Computed values

Experiment gives Na2BaCoV2O8 (P-3m1) an ordered moment of 2.2 μB (for Co, 0.3 K, neutron powder diffraction). hybrid DFT (HSE06) predicts that Na2BaCoV2O8 (P-3) has a sizes of the largest moments within atomic spheres (Co) of 2.63 μB.